First-principles data

Q: What does DFT (r2SCAN) give for Mn5FeSi2 [P-4m2]?
A: The cell volume per atom is 11.9 Å³ per atom.

Task: estimate the r2SCAN+rVV10 result for orthorhombic LiSnI₃ [Imm2].
Answer: density 4.72 g cm⁻³, energy above the convex hull of competing phases 26 meV/atom and cohesive energy 2.72 eV atom⁻¹

Task: estimate the DFT (PBE) result for orthorhombic Tm₂Fe₂CoPb₅ [Ibam].
Answer: formation enthalpy 0.15 eV atom⁻¹

As measured, unstrained CeO2 (Fm-3m) has a volume of 13.19 Å³/atom (295 K, diffraction).
Task: estimate the SevenNet-0 (machine-learned potential) result for ceria (CeO2) [Fm-3m] (+2% biaxial strain in the (001) plane).
Answer: cell volume per atom 14.0 Å³ per atom

Task: estimate the DFT (r2SCAN) result for hexagonal Sc₅Pt₉Si₇ [P6̄].
Answer: vF (rms) 2.66 10⁵ m/s

Task: estimate the optB86b-vdW result for orthorhombic CaGeI₄ [Pmma].
Answer: density 4.52 g cm⁻³ and energy above the convex hull of competing phases 47 meV/atom

Q: What does DFT (r2SCAN) give for trigonal Tl₃(BH₄)Br₂ [P3m1]?
A: The cell volume per atom is 22.7 Å³ per atom.

Q: What does PET-OMAD-S+D3(BJ) (machine-learned potential) give for trigonal In₂AlN₃ [P3̄m1] (under +3% shear between [0001] and [112̄0])?
A: The energy difference ΔE with respect to the unstrained lattice is 3.756 meV/atom and the stress in shear is 3.644 GPa.

Task: estimate the r2SCAN+rVV10 result for monoclinic BiPtNbO₅ [Pm].
Answer: effective hole mass mh* along the direction of largest mass 23.52 m₀, hole density-of-states effective mass 3.92 m₀, vertical energy spacing from the valence band edge to the next band below 0.75 eV and smallest energy separation to the next band among states near the valence band maximum 0.64 eV

When InSb (F-43m) is measured, the volume is 33.98 Å³/atom (diffraction).
Task: estimate the SevenNet-0 (machine-learned potential) result for β-tin-type InSb.
Answer: cell volume per atom 28.6 Å³ per atom

Task: estimate the r2SCAN+U result for rhombohedral Mn₂FeMoO₆ [R3].
Answer: density 5.36 g cm⁻³ and energy above the convex hull of competing phases 48 meV/atom

Task: estimate the DFT (r2SCAN) result for trigonal FrRbHfF₆ [P3m1].
Answer: cell volume per atom 19.1 Å³ per atom

Task: estimate the DFT (PBEsol) result for orthorhombic CaFeH₄ [Cmcm].
Answer: cell volume per atom 8.0 Å³ per atom

Q: What does hybrid DFT (HSE06) give for BiHg2BeF7 [P1]?
A: The cell volume per atom is 16.3 Å³ per atom.

Q: What does PET-MAD-S 1.6 (machine-learned potential) give for 3C-SiC [F-43m]?
A: The total energy per atom referenced to the wurtzite (B4) structure is -12.76 meV/atom.

Q: What does DFT (r2SCAN) give for trigonal TaNiPt [P3₁12]?
A: The formation enthalpy is -0.54 eV atom⁻¹.

Task: estimate the PET-OMAD-S+D3(BJ) (machine-learned potential) result for a two-dimensional (2D) nanosheet of orthorhombic SnO [Pmn2₁] (3-layer-thick film).
Answer: cleaving energy 0.63 J/m2

Task: estimate the the Wannier-Mott model (on r2SCAN's masses and permittivity) result for hexagonal RaThN₂ [P6₃/mmc].
Answer: a_exc (Wannier-Mott) 15.8 Å and exciton binding energy in the hydrogenic Wannier model 0.056 eV

Task: estimate the r2SCAN+rVV10 result for tetragonal UMnSbN [P4/nmm].
Answer: site magnetic moment (max.) 3.91 Bohr magnetons, μ_0M_s 0.00 T, abs(P(EF)) 0.0 % and energy of the lowest non-ferromagnetic order relative to the ferromagnetic state -107 meV per magnetic atom

Q: What does hybrid DFT (HSE06) give for tetragonal RbHgF₃ [P4/mmm]?
A: The formation enthalpy is -2.05 eV atom⁻¹.

Task: estimate the DFT (PBEsol) result for LaSbO4 [Pbcn].
Answer: calculated largest eigenvalue gap in the neighborhood of the Fermi level 3.103 eV and calculated energy separation between the highest filled and lowest empty states 3.103 eV

Q: What does rev-vdW-DF2 give for YCl2F [P63/mmc]?
A: The magnetization M is 0.00 Bohr magnetons per atom.

Q: What does PET-OMAD-S (machine-learned potential) give for IrCuAl2 [P4/mmm]?
A: The C44 is 110.9 GPa, the ν_VRH is 0.314, the longitudinal wave velocity of the polycrystalline aggregate is 5.205 km s⁻¹, the transverse wave speed cT in a polycrystalline solid is 2.712 km s⁻¹ and the Debye temperature derived from elastic moduli is 382.9 K.

Task: estimate the DFT (PBEsol) result for hexagonal ZrPtAl [P6̄2m].
Answer: clean-limit coherence length 114 nm, product λ⟨ω²⟩ of EPC constant and mean square phonon frequency 134 meV², superconducting gap variation over the Fermi surface 82 %, λL (clean limit) 81 nm and Allen–Dynes logarithmic average frequency 10.3 meV